DFT results

C₁₀H₁₈Br₂N₄S₂Sn (P1̄), +1.2% [010] uniaxial strain | r2SCAN+D3(BJ) | b lattice parameter 7.339 Å | average nearest-neighbor distance ⟨dNN⟩ 1.216 Å; vs measured: C10H18Br2N4S2Sn (P-1): a = 8.641, b = 7.236, c = 7.337 Å (293 K, X-ray diffraction, on the paper's own axes)